First-principles data

With r2SCAN with spin–orbit coupling, we obtain for electron carriers in orthorhombic barium erbium copper sulfide BaErCuS3 (#63) an absolute Seebeck coefficient S(T = 900 K) at doping level N = 1e+18 cm⁻³ of -579 μV K⁻¹, an absolute Seebeck coefficient S(T = 900 K) at doping level N = 1e+19 cm⁻³ of -382 μV K⁻¹ and an absolute Seebeck coefficient S(T = 900 K) at doping level N = 1e+20 cm⁻³ of -193 μV K⁻¹.
With r2SCAN+SOC, we obtain for rhombohedral intermetallic BaRhAu2 (#166) a formation energy per atom of -0.41 eV atom⁻¹.
With DFT (r2SCAN), we obtain for tetragonal intermetallic Sc2HfIr9 (#123) a (Vxx − Vyy)/Vzz at the Hf site of 0.00.
With DFT (r2SCAN), we obtain for the (210) surface of Ru2AlGe (Fm-3m) a surface energy per unit area of 2.28 J m⁻².
With DFT (LDA), we obtain for tetragonal intermetallic W2RuPt (#123) a ⟨vF⟩ of 6.444 10⁵ m/s.
With DFT (r2SCAN), we obtain for cubic intermetallic MgNbRuIn (#216) an energy above the convex hull of 70 meV/atom, a cohesive energy Ec of 4.39 eV atom⁻¹ and a crystal density of 8.21 g/cm3.
With DFT (r2SCAN), we obtain for monoclinic LiCd2(SeO3)2(OH) (#14) a volume per atom of 13.2 A^3/atom. Measurements on LiCd2(SeO3)2(OH) (P21/c) find a volume of 13.23 Å³/atom (diffraction).
With PET-OMAD-S (machine-learned potential), we obtain for NbZn2Al3 (P4/mmm) (remark: without LO-TO splitting) a top zone-centre optical mode of 298 1/cm.
Calculations on rhombohedral magnesium iron palladium oxide MgFe2PdO6 (#146) (at 300 K) with r2SCAN+U yield a third-order anharmonic force in classically sampled thermal configurations as a percent of the harmonic force of 15, a four-phonon percentage of the total scattering rate of heat-carrying phonons of 3 and a coherence contribution to lattice thermal conductivity in percent of 2.
With DFT (r2SCAN), we obtain for orthorhombic Y2SiAs (#63) a CIE 1976 lightness of 67, a redness (a*) of -3, a color parameter b* of -4 and a CIELAB chroma of 6.
Calculations on tetragonal intermetallic V8Fe (#139) with DFT (r2SCAN) yield a 3d-projected local density of states at the Fermi level per eV per vanadium atom of 1.00 and a 3d-projected local density of states at the Fermi level per eV per iron atom of 0.45.
Calculations on a fcc Pt(100)/rock-salt GdSb(100) junction with r2SCAN+rVV10 yield a work of interfacial separation of 3.33 J m⁻², a minimum distance across the interface d_min of 2.64 Å and a contact potential difference V_CPD of 1.71 eV.
Calculations on orthorhombic tantalum ruthenium boride TaRuB (#51) with DFT (r2SCAN) yield an average Bader volume per Ta atom of 12.0 Å³, an average Bader volume per Ru atom of 15.3 Å³ and an average Bader volume per B atom of 9.0 Å³.
Calculations on triclinic strontium manganese oxide Sr16Mn8O29 (#1) with r2SCAN+U yield a Mn 3d orbital occupancy per atom of 4.9, a manganese 3d band centre (filled states only, valence band top at zero) of -3.49 eV, an O 2p orbital occupancy per atom of 5.2 and an oxygen 2p band centre (filled states only, valence band top at zero) of -2.19 eV.
With DFT (r2SCAN), we obtain for the Ir 4f core level of In7GeIrO8 (F-43m) (reference: iridium, in space group 225) a core-level binding energy referenced to the VBM of 58.94 eV, a core-level ΔEb of -1.86 eV, an initial-state shift of -2.84 eV and a final-state contribution to the CLS of 0.98 eV.
With r2SCAN+U+rVV10, we obtain for monoclinic thallium calcium iron bromide TlCaFeBr5 (#15) an energy above the convex hull of 63 meV/atom, a crystal density of 4.38 g/cm3 and a ΔHf (incl. SOC) of -1.341 eV atom⁻¹.
Calculations on the AlxGa1−xP (x = 0.25)/GaP heterojunction, strained to Al0.25Ga0.75P (001) with HSE06 with spin–orbit coupling yield an Ec(second layer) - Ec(first layer) of 0.119 eV, an Ev(first layer) - Ev(second layer) of -0.158 eV, a calculated band gap Eg of the first layer of 2.239 eV and a calculated band gap Eg of the second layer of 2.200 eV.
With rVV10, we obtain for Sb2S2Se (R-3m) (-1.5% biaxial strain in the (0001) plane) (remark: doubtful) a strain energy per atom of 3.552 meV/atom.
With DFT (r2SCAN), we obtain for rhombohedral calcium bismuth oxide CaBiO3 (#146) (at 300 K) a κph ∥ a of 3.7 W/m-K, a lattice contribution to the b-axis thermal conductivity of 3.7 W/m-K and a lattice thermal conductivity along the c axis of 3.4 W/m-K.
With r2SCAN+rVV10 with HSE06 band edges, we obtain for the point defect Li_Sr in monoclinic strontium zinc bismuth phosphide Sr2ZnBiP (#11) (site 2e at 0.19 0.25 0.39, in the growth that favours it most) a formation energy at the VBM for charge state 0 of 1.48 eV and a formation energy at the VBM for charge state -1 of 1.49 eV.
With rSCAN, we obtain for orthorhombic B3AlP3As (#38) (at 1.5 GPa) (remark: doubtful: the gap is so narrow that the bands may be crossed or inverted) a calculated minimum direct energy gap of 0.392 eV.
Calculations on monoclinic barium silver titanium fluoride BaAg2TiF8 (#10) (+0.75% biaxial strain in the (100) plane) with DFT (r2SCAN) (remark: without LO-TO splitting) yield a top zone-centre optical mode of 590 1/cm.
With DFT (r2SCAN), we obtain for trigonal lithium yttrium selenide LiYSe2 (#164) a hole eff. mass (directional harmonic avg.) of 0.456 m_e.
With DFT (PBEsol), we obtain for Ba2InBiO6 (P4/mmm) (P4/mmm order with 67% unlike pairs) a volume per atom of 15.1 A^3/atom.